{"formula": "Fe2SiO4", "sg": "P21/m", "xc": "r2SCAN+U", "largest atomic moment [μB]": 3.45, "magnetisation [T]": 0.00, "lead of parallel spins over the best other order [meV per magnetic atom]": -26, "observed": "Fe2SiO4 (olivine, Pnma): ordered moment = 4.27 μB (for Fe, 40 K, neutron powder diffraction)"}
{"formula": "Fe6Mn2O11", "sg": "No. 3", "xc": "r2SCAN+rVV10", "largest atomic moment [μB]": 3.70, "magnetisation [T]": 0.00, "lead of parallel spins over the best other order [meV per magnetic atom]": -252}
{"formula": "LiV2O4", "sg": "Fd-3m", "xc": "r2SCAN+U", "remark": "the magnetic order is undecided", "largest atomic moment [μB]": 1.38, "lead of parallel spins over the best other order [meV per magnetic atom]": 3.6}
{"formula": "layered double perovskite Bi2Cl12Cs4Mn", "xc": "r2SCAN+rVV10", "largest atomic moment [μB]": 4.38, "magnetisation [T]": 0.00, "lead of parallel spins over the best other order [meV per magnetic atom]": -1}
{"formula": "Be4HfNb", "sg": "No. 216", "xc": "r²SCAN", "largest atomic moment [μB]": 0.91, "magnetisation [T]": 0.35, "size of the spin polarisation at Fermi level [%]": 44, "lead of parallel spins over the best other order [meV per magnetic atom]": 1}
{"formula": "Mn2FePt4Ga", "sg": "I4/mmm", "xc": "r²SCAN", "largest atomic moment [μB]": 4.04, "magnetisation [T]": 0.00, "size of the spin polarisation at Fermi level [%]": 0.0, "lead of parallel spins over the best other order [meV per magnetic atom]": -148}
{"formula": "LaO6Pd2", "sg": "No. 162", "xc": "r²SCAN", "largest atomic moment [μB]": 0.15, "magnetisation [T]": 0.10, "size of the spin polarisation at Fermi level [%]": 86, "lead of parallel spins over the best other order [meV per magnetic atom]": 12}
{"formula": "BNiO3", "sg": "No. 15", "xc": "r2SCAN+rVV10", "remark": "the magnetic order is undecided", "largest atomic moment [μB]": 1.08, "magnetisation [T]": 0.30, "size of the spin polarisation at Fermi level [%]": 100, "lead of parallel spins over the best other order [meV per magnetic atom]": 1}
{"formula": "Mg2MnGa3", "sg": "Cmcm", "xc": "r²SCAN", "largest atomic moment [μB]": 3.17, "magnetisation [T]": 0.00, "size of the spin polarisation at Fermi level [%]": 0.0, "lead of parallel spins over the best other order [meV per magnetic atom]": -54}
{"formula": "B2C2MgO12V3", "sg": "No. 2", "xc": "r²SCAN", "largest atomic moment [μB]": 1.98, "magnetisation [T]": 0.44, "size of the spin polarisation at Fermi level [%]": 100, "lead of parallel spins over the best other order [meV per magnetic atom]": 2}
{"formula": "FeMgO8S2", "sg": "No. 12", "xc": "r2SCAN+U", "largest atomic moment [μB]": 3.46, "magnetisation [T]": 0.00, "lead of parallel spins over the best other order [meV per magnetic atom]": -1}
{"formula": "MgZn2-type EuMg2", "xc": "r²SCAN", "remark": "the magnetic order is undecided", "largest atomic moment [μB]": 7.05, "magnetisation [T]": 0.00, "size of the spin polarisation at Fermi level [%]": 0.0, "lead of parallel spins over the best other order [meV per magnetic atom]": -2}
{"formula": "CoLa2MnO6", "sg": "No. 148", "xc": "r2SCAN+U", "largest atomic moment [μB]": 2.76, "magnetisation [T]": 0.59, "observed": "CoLa2MnO6 (P21/c): saturation moment per atom = 0.568 μB (powder, 5 K, vibrating-sample magnetometry at 5 T)"}
{"formula": "CoNi", "sg": "P63/mmc", "xc": "r²SCAN", "largest atomic moment [μB]": 1.97, "magnetisation [T]": 1.40, "size of the spin polarisation at Fermi level [%]": 73, "lead of parallel spins over the best other order [meV per magnetic atom]": 98, "observed": "Co0.5Ni0.5 (alloy, Fm-3m): saturation moment per atom = 1.14 μB; CoNi (Fm-3m): ordered moment = 1.8 μB (for Co, neutron diffraction)"}
{"formula": "Li8GdAg", "sg": "P4mm", "xc": "r²SCAN", "largest atomic moment [μB]": 7.38, "magnetisation [T]": 0.00, "size of the spin polarisation at Fermi level [%]": 0.0, "lead of parallel spins over the best other order [meV per magnetic atom]": -19}
{"formula": "FeGeMn", "sg": "No. 129", "xc": "r²SCAN", "largest atomic moment [μB]": 3.28, "magnetisation [T]": 1.58, "size of the spin polarisation at Fermi level [%]": 15, "lead of parallel spins over the best other order [meV per magnetic atom]": 12}
{"formula": "LiO3", "sg": "P42nm", "xc": "r²SCAN", "largest atomic moment [μB]": 0.29, "magnetisation [T]": 0.00, "lead of parallel spins over the best other order [meV per magnetic atom]": -4}
{"formula": "Fe2(OH)2F4·3H2O", "sg": "C2", "xc": "r2SCAN+U+rVV10", "largest atomic moment [μB]": 4.04, "magnetisation [T]": 0.00, "lead of parallel spins over the best other order [meV per magnetic atom]": -57}
{"formula": "As3CoFe2", "sg": "No. 36", "xc": "r²SCAN", "largest atomic moment [μB]": 2.43, "magnetisation [T]": 0.00, "size of the spin polarisation at Fermi level [%]": 0.0, "lead of parallel spins over the best other order [meV per magnetic atom]": -22}
{"formula": "CePd6Sb", "sg": "No. 194", "xc": "r²SCAN", "remark": "the magnetic order is undecided", "largest atomic moment [μB]": 0.57, "magnetisation [T]": 0.05, "size of the spin polarisation at Fermi level [%]": 62, "lead of parallel spins over the best other order [meV per magnetic atom]": -13}
{"formula": "GdMg3", "sg": "No. 225", "xc": "r²SCAN", "largest atomic moment [μB]": 7.43, "magnetisation [T]": 0.00, "size of the spin polarisation at Fermi level [%]": 0.0, "lead of parallel spins over the best other order [meV per magnetic atom]": -91}
{"formula": "LiMnO5Pd3", "sg": "No. 22", "xc": "r2SCAN+U", "remark": "the magnetic order is undecided", "largest atomic moment [μB]": 3.38, "magnetisation [T]": 0.00, "size of the spin polarisation at Fermi level [%]": 0.0, "lead of parallel spins over the best other order [meV per magnetic atom]": -2}
{"formula": "MnTaN", "sg": "P4/nmm", "xc": "r²SCAN", "largest atomic moment [μB]": 2.92, "magnetisation [T]": 0.00, "size of the spin polarisation at Fermi level [%]": 0.0, "lead of parallel spins over the best other order [meV per magnetic atom]": -72}
{"formula": "ClI2Mo", "sg": "No. 63", "xc": "r2SCAN+rVV10", "largest atomic moment [μB]": 1.84, "magnetisation [T]": 0.00}